DFT results

At the r2SCAN+rVV10, harmonic level, K2Mg2(CO3)3 [P63/mmc] shows an upper-to-lower edge frequency ratio of the lowest phonon band gap (r2SCAN, 1 if no gap) of 1.06, a zero-point vibrational energy (ZPVE) from the r2SCAN meta-GGA of 99.3 meV/atom and a r2SCAN vibrational entropy at 298 K of 280 J/(mol K).
Experiment gives KI (Fm-3m) a linear thermal expansion coefficient of 43 10⁻⁶/K (313 K), a Grüneisen parameter of 1.63 (298.15 K, thermodynamic), a heat capacity of 12.61 cal/(mol K) (298 K) and a standard entropy of 106 J/(mol K) (298 K). According to PET-OMAD-S (machine-learned potential), potassium iodide (KI) [Fm-3m] has an average linear thermal expansion coefficient at 300 K of 39.87 ppm/°C, a Grüneisen γ(300 K) of 1.486, an isobaric heat capacity Cp at T = 300 K of 51.98 J/(mol K) and a S(298.15 K) of 109.92 J/(mol K).
According to DFT (PBEsol), Zr2CN [P4/mmm] has a lowest zone-centre optic mode frequency (negative when imaginary) of 215.2 cm-1, an average linear thermal expansion coefficient at 300 K of 5.872 ppm/°C, a linear thermal expansivity normal to the c-axis at 300 K of 5.845 ppm/°C, a linear thermal expansion coefficient parallel to the c axis at 300 K of 5.926 ppm/°C, a Grüneisen γ(300 K) of 1.711 and an isobaric heat capacity Cp at T = 300 K of 77.92 J/(mol K).
According to a learned potential, harmonic, at constant volume, on a structure that the potential relaxed and DFT didn't, Be4NaP3 [Cmcm] (element: Na) has a constant-volume heat capacity CV at 298 K (MLIP, harmonic approximation) of 154.4 J/(mol K).
Measurements on HfPd2Al (Fm-3m) find a linear thermal expansion coefficient of 14 10⁻⁶/K (cubic Heusler, 293 to 723 K, high-temperature powder x-ray diffraction). According to DFT (PBEsol), Heusler HfPd2Al [Fm-3m] has a lowest zone-centre optic mode frequency (negative when imaginary) of 81.50 cm-1, an average linear thermal expansion coefficient at 300 K of 11.75 ppm/°C, a Grüneisen γ(300 K) of 2.438, an isobaric heat capacity Cp at T = 300 K of 99.56 J/(mol K) and a S(298.15 K) of 164.76 J/(mol K).
According to PET-OMAD-S (machine-learned potential), Cu5Ca [P6/mmm] has a lowest zone-centre optic mode frequency (negative when imaginary) of 90.28 cm-1, an average linear thermal expansion coefficient at 300 K of 14.68 ppm/°C, a Grüneisen γ(300 K) of 1.581, an isobaric heat capacity Cp at T = 300 K of 144.96 J/(mol K) and a S(298.15 K) of 205.62 J/(mol K).
According to a learned potential, quasi-harmonic to first order, at constant pressure, on a structure that the potential relaxed and DFT didn't, Ag2Pd4MgPr2 [C2/m] has a constant-pressure heat capacity at 300 K from a machine-learning potential of 223.2 J/(mol K).
According to PBEsol, harmonic, at constant volume, AlLuCO [P3m1] (element: Al) has a harmonic Cv(298 K) from PBEsol of 74.8 J/(mol K).
According to DFT (PBEsol), MgCd2S3 [P3m1] has a lowest zone-centre optic mode frequency (negative when imaginary) of 38.72 cm-1, an average linear thermal expansion coefficient at 300 K of 3.465 ppm/°C, a Grüneisen γ(300 K) of 0.398, an isobaric heat capacity Cp at T = 300 K of 136.68 J/(mol K) and a S(298.15 K) of 197.46 J/(mol K).
According to PBEsol, harmonic, Ra3SnO4(O2) [Cmmm] has an upper bound over lower bound of the lowest phononic bandgap from DFT-PBEsol (taken as 1 without a gap) of 1.59, a phonon zero-point energy (ZPE) with the PBEsol functional of 44.7 meV/atom, a S_vib (298 K, PBEsol) of 309 J/(mol K) and a harmonic Cv(298 K) from PBEsol of 216 J/(mol K).
In experiments on LiGaSe2 (Pna21), the heat capacity is 96.2 J/(mol K) (295 K, calorimetry). At the PET-OMAD-S (machine-learned potential) level, lithium gallium diselenide (LiGaSe2) [I-42d] shows a lowest zone-centre optic mode frequency (negative when imaginary) of 67.58 cm-1, an average linear thermal expansion coefficient at 300 K of 10.34 ppm/°C, a Grüneisen γ(300 K) of 0.704, an isobaric heat capacity Cp at T = 300 K of 91.76 J/(mol K) and a S(298.15 K) of 132.36 J/(mol K).
At the PET-OMat, quasi-harmonic to first order, at constant pressure (on a structure that the potential relaxed and DFT didn't) level, WScErO6 [P312] shows a constant-pressure heat capacity at 300 K from a machine-learning potential of 173.7 J/(mol K).
At the DFT (PBEsol) level, Zn2STe [P-4m2] shows a lowest zone-centre optic mode frequency (negative when imaginary) of 66.07 cm-1, an average linear thermal expansion coefficient at 300 K of 7.641 ppm/°C, a Grüneisen γ(300 K) of 0.853, an isobaric heat capacity Cp at T = 300 K of 94.24 J/(mol K) and a S(298.15 K) of 142.52 J/(mol K).
At the PET-MAD, harmonic (on a structure that the potential relaxed and DFT didn't) level, LaAlSi3O9 [P-6c2] shows a first phononic band gap edge ratio from a machine-learned interatomic potential (upper/lower, 1 when there is no gap) of 1.06, a zero-point energy from a machine-learned potential of 91.2 meV/atom, a vibrational contribution to the entropy at T = 298 K (ML potential) of 217 J/(mol K) and a constant-volume heat capacity CV at 298 K (MLIP, harmonic approximation) of 225 J/(mol K).
According to PBEsol, harmonic, at constant volume, Cu3TeS3Cl [R3m] has a harmonic Cv(298 K) from PBEsol of 184.8 J/(mol K).
According to a learned potential, harmonic, on a structure that the potential relaxed and DFT didn't, Zr5Pb3Se [P63/mcm] has a first phononic band gap edge ratio from a machine-learned interatomic potential (upper/lower, 1 when there is no gap) of 1, a zero-point energy from a machine-learned potential of 25.9 meV/atom and a vibrational contribution to the entropy at T = 298 K (ML potential) of 338.4 J/(mol K).
In the lab, RbCl (Fm-3m) at ambient pressure shows a heat capacity of 52.4 J/(mol K) (298.15 K, evaluated compilation) and a standard entropy of 95.9 J/(mol K) (298.15 K, evaluated compilation). According to DFT (PBEsol), B1 rubidium chloride (RbCl) (at 1 GPa) has an isobaric heat capacity Cp at T = 300 K of 50.62 J/(mol K) and a S(298.15 K) of 91.34 J/(mol K).
According to DFT (PBEsol), CsCl-type RhIn [Pm-3m] has an average linear thermal expansion coefficient at 300 K of 11.29 ppm/°C, a Grüneisen γ(300 K) of 2.383, an isobaric heat capacity Cp at T = 300 K of 49.82 J/(mol K) and a S(298.15 K) of 74.46 J/(mol K).
Experimentally, SnO2 (P42/mnm) at ambient pressure has a Grüneisen parameter of 0.88. Experimentally, SnO2 (cassiterite, P42/mnm) at ambient pressure has a linear thermal expansion coefficient of 3.92 10⁻⁶/K (single crystal, along c, 313 K). Experimentally, SnO2 (rutile, P42/mnm) at ambient pressure has a linear thermal expansion coefficient of 4 10⁻⁶/K (in the basal plane). Experimentally, SnO2 (tetragonal, P42/mnm) at ambient pressure has a linear thermal expansion coefficient of 3.37 10⁻⁶/K (298 to 773 K) and a heat capacity of 52.6 J/(mol K) (298 K). At the DFT (PBEsol) level, tetragonal rutile tin(IV) oxide (SnO2) (at 1.5 GPa) shows a lowest zone-centre optic mode frequency (negative when imaginary) of 96.58 cm-1, an average linear thermal expansion coefficient at 300 K of 3.114 ppm/°C, a linear thermal expansivity normal to the c-axis at 300 K of 2.700 ppm/°C, a linear thermal expansion coefficient parallel to the c axis at 300 K of 3.942 ppm/°C, a Grüneisen γ(300 K) of 0.708 and an isobaric heat capacity Cp at T = 300 K of 56.31 J/(mol K).
As measured, Mg (P63/mmc) has a linear thermal expansion coefficient of 26 10⁻⁶/K (hcp, 273 to 373 K), a linear thermal expansion coefficient of 25 10⁻⁶/K (single crystal, in the basal plane), a linear thermal expansion coefficient of 26 10⁻⁶/K (along c, 293 K), a Grüneisen parameter of 1.46 (at normal volume (V/V0 = 1)) and a heat capacity of 24.9 J/(mol K) (293 to 324 K, mean over temperature range). At the DFT-LDA level, hcp elemental magnesium (Mg) [P63/mmc] shows a lowest zone-centre optic mode frequency (negative when imaginary) of 130.4 cm-1, an average linear thermal expansion coefficient at 300 K of 23.25 ppm/°C, a linear thermal expansivity normal to the c-axis at 300 K of 22.36 ppm/°C, a linear thermal expansion coefficient parallel to the c axis at 300 K of 25.04 ppm/°C, a Grüneisen γ(300 K) of 1.529 and an isobaric heat capacity Cp at T = 300 K of 24.47 J/(mol K).
As measured, Cu5La (P6/mmm) has a Sommerfeld coefficient of 14.4 mJ/(mol K²) (Haucke compound, polycrystal, low-temperature calorimetry). According to PBEsol with the coupling to phonons, CaCu5-type Cu5La [P6/mmm] has a linear specific heat coefficient of 12.41 mJ/(mol K²).
At the a learned potential, harmonic, at constant volume, on a structure that the potential relaxed and DFT didn't level, SbTeBr [Pnma] shows a constant-volume heat capacity CV at 298 K (MLIP, harmonic approximation) of 73.2 J/(mol K).
According to PBEsol, harmonic, Li2CuSb [F-43m] (element: Sb) has an upper bound over lower bound of the lowest phononic bandgap from DFT-PBEsol (taken as 1 without a gap) of 1.55, a phonon zero-point energy (ZPE) with the PBEsol functional of 39.3 meV/atom, a S_vib (298 K, PBEsol) of 121.6 J/(mol K), a harmonic Cv(298 K) from PBEsol of 89.6 J/(mol K), a mean vibration frequency ⟨ω⟩ of antimony atoms with the PBEsol functional of 114 cm-1 and a PBEsol rms displacement of Sb along one axis at 298 K of 0.094 Å.
According to r2SCAN, quasi-harmonic to first order, at constant pressure, matlockite-type strontium chloride fluoride (SrClF) [P4/nmm] has a r2SCAN isobaric heat capacity at 300 K of 72.0 J/(mol K).
According to PET-OMat, harmonic, at constant volume, on a structure that the potential relaxed and DFT didn't, Fe2Ba3TeO9 [P-3m1] (element: Fe) has a constant-volume heat capacity CV at 298 K (MLIP, harmonic approximation) of 314 J/(mol K).
According to DFT (PBEsol), BeZnSeTe [R3m] has a lowest zone-centre optic mode frequency (negative when imaginary) of 60.93 cm-1, an average linear thermal expansion coefficient at 300 K of 7.887 ppm/°C, a linear thermal expansivity normal to the c-axis at 300 K of 8.105 ppm/°C, a linear thermal expansion coefficient parallel to the c axis at 300 K of 7.452 ppm/°C, a Grüneisen γ(300 K) of 0.896 and an isobaric heat capacity Cp at T = 300 K of 88.92 J/(mol K).
At the DFT (PBEsol) level, HfCo2Si2 [I4/mmm] shows an average linear thermal expansion coefficient at 300 K of 7.559 ppm/°C, a Grüneisen γ(300 K) of 1.700, an isobaric heat capacity Cp at T = 300 K of 108.80 J/(mol K) and a S(298.15 K) of 120.15 J/(mol K).
According to PET-OMAD-S (machine-learned potential), CdZnTe2 [P3m1] has a S(298.15 K) of 178.20 J/(mol K).
According to a learned potential, harmonic, at constant volume, on a structure that the potential relaxed and DFT didn't, distrontium silicide (Sr2Si) [Fm-3m] (element: Sr) has a constant-volume heat capacity CV at 298 K (MLIP, harmonic approximation) of 72.0 J/(mol K).
At the DFT (PBEsol) level, TiAl2B6 [R-3m] shows an average linear thermal expansion coefficient at 300 K of 8.108 ppm/°C, a Grüneisen γ(300 K) of 1.631, an isobaric heat capacity Cp at T = 300 K of 142.74 J/(mol K) and a S(298.15 K) of 103.23 J/(mol K).
When AlSb (F-43m) is measured, the linear thermal expansion coefficient is 4.88 10⁻⁶/K (zincblende), the Grüneisen parameter is 0.6 (high-temperature value, thermal expansion), the heat capacity is 46.4 J/(mol K) (298 K) and the standard entropy is 65 J/(mol K) (zincblende, 298.15 K). At the DFT (PBEsol) level, aluminium antimonide (AlSb) shows an average linear thermal expansion coefficient at 300 K of 3.948 ppm/°C, a Grüneisen γ(300 K) of 0.495, an isobaric heat capacity Cp at T = 300 K of 45.64 J/(mol K) and a S(298.15 K) of 66.54 J/(mol K).
According to PET-MAD corrected by r2SCAN, by thermodynamic integration, Cu2TiP2 [P-3m1] has a Tm of 1386 K, a heat of fusion by a potential corrected by DFT of 85.5 kJ/mol and a volume change on melting (DFT-corrected potential) of 3.2 %.